Simulation summary

CoInTeO6 (P312); r²SCAN; refractive indices for light polarised (across c): 2.320; refractive indices for light polarised (along c): 2.042
MoSe2 (P-6m2); r²SCAN and r²SCAN+rVV10; refractive indices for light polarised (across c): 3.931; refractive indices for light polarised (along c): 2.409; vs measured: MoSe2 (P63/mmc): refractive index = 4.22; MoSe2 (layered, uniaxial, P63/mmc): refractive index = 4.21 (at 1550 nm, in the basal plane, spectroscopic ellipsometry)